Task: estimate the PBEsol result for Ti2Sn (P63/mmc).
Answer: volume 18 Å³/atom
In the lab, it shows a volume of 17.81 Å³/atom (diffraction).

Task: estimate the HSE06+D3 result for TaBS (P-3m1).
Answer: volume 13 Å³/atom

Task: estimate the vdW-DF-cx result for cubic LuH2 (+1.5% isotropic strain within the (001) plane).
Answer: lowest zone-center optical phonon frequency (negative if imaginary) 971.2 cm-1

Task: estimate the MACE-MPA-0 (machine-learned potential) result for NbRuSi (F-43m).
Answer: lowest zone-center optical phonon frequency (negative if imaginary) 233.8 cm-1

Q: What does PBE give for AgZr2 (I4/mmm)?
A: The D_calc is 7.478 g/cm^3, the mean nearest-neighbour (NN) spacing is 3.042 angstrom and the average distance from Ag to its 12 nearest neighbors is 3.114 angstrom.

Task: estimate the r2SCAN result for CeNiSi2 (Cmcm).
Answer: magnetization M 0.0 μ_B/atom

Task: estimate the r2SCAN result for NO2 (R3m).
Answer: magnetization M 0.0 μ_B/atom

Task: estimate the r2SCAN result for InHS2 (Pmn21).
Answer: calculated E_g^dir 2.07 eV